Formula & Space group & System & Functional & Remark & V/N [Å³/atom] & observed \\
\hline
NiWO4 & P2/c & - & r2SCAN+U & - & 10.7 & volume 10.65 Å³/atom (diffraction) \\
tetragonal BaWO$_{4}$ & - & (001) biaxial strain, ε = -3% & PBEsol & - & 16.0 & - \\
SrCrNiAs$_{2}$ & I$\bar{4}$m2, No. 119 & - & r2SCAN & - & 19.6 & - \\
Nd3MoCr2B12 & C2/m & - & r2SCAN & - & 10.8 & - \\
ordered In$_{0.25}$Ga$_{0.75}$P$_{0.25}$As$_{0.75}$ & R3m, No. 160 & - & GAM & - & 25.2 & - \\
LaIn$_{3}$ & P6$_{3}$/mmc, No. 194 & - & r2SCAN & - & 27.1 & - \\
LiAgBa$_{2}$Br$_{6}$ & P2$_{1}$/c, No. 14 & - & r2SCAN+rVV10 & - & 29.6 & - \\
Rb$_{2}$BaOsO$_{4}$ & I$\bar{4}$, No. 82 & - & r2SCAN & - & 19.0 & - \\
Ba$_{3}$Pd$_{3}$Al & Cmcm, No. 63 & - & r2SCAN & - & 28.3 & - \\
Re$_{7}$Fe & Fm$\bar{3}$m, No. 225 & - & r2SCAN & doubtful & 14.3 & - \\
CaZn$_{2}$F$_{6}$ & P$\bar{3}$1m, No. 162 & - & r2SCAN & - & 12.9 & - \\
HgB2C8N8 & P-3m1 & - & rev-vdW-DF2 & - & 16.6 & - \\
Zr$_{3}$Ti$_{2}$Si$_{3}$ & Cmcm, No. 63 & (100) biaxial strain, ε = -1% & PET-OMat-S (machine-learned potential) & - & 17.8 & - \\
Tl$_{2}$ZnPdF$_{6}$ & P4/mmm, No. 123 & - & r2SCAN & - & 15.0 & - \\
ordered Sn$_{0.5}$Si$_{0.5}$O$_{2}$ & P312, No. 149 & (0001) biaxial strain, ε = -1.5% & rigid-ion Morse (force field) & - & 19.8 & - \\
LuRu$_{2}$Ga$_{2}$B & P4/mmm, No. 123 & - & r2SCAN & - & 15.3 & - \\
Ag2SO4 & I-42m & - & r2SCAN & - & 15.1 & Ag2SO4 (Fddd): volume 13.40 Å³/atom (diffraction) \\
ordered HfIn$_{0.5}$Ga$_{0.5}$ & P4/mmm, No. 123 & - & r2SCAN-L & - & 19.7 & - \\
AlB$_{3}$As$_{4}$ & R3m, No. 160 & under 16 GPa pressure & GFN1-xTB (tight binding) & - & 13.5 & - \\
Ce$_{2}$Sc$_{2}$Si$_{2}$O & I4/mmm, No. 139 & - & r2SCAN & - & 20.9 & - \\
Pd5Au7 & C2/m & - & r2SCAN & - & 16.4 & - \\
LaGa2P3 & P3m1 & no spin & r2SCAN+rVV10 & - & 22.6 & - \\
ordered Ta$_{0.5}$Nb$_{0.5}$Ir$_{3}$ & P$\bar{6}$m2, No. 187 & (0001) biaxial strain, ε = +1.5% & PBEsol & - & 15.0 & - \\
Ag$_{2}$HgSnSe$_{4}$ & Pmn2$_{1}$, No. 31 & uniaxial strain ∥ [010]: +1% & PET-OMAD-S+D3(BJ) (machine-learned potential) & - & 26.3 & unstrained Ag2HgSnSe4 (Pmn21): volume 27.13 Å³/atom (diffraction) \\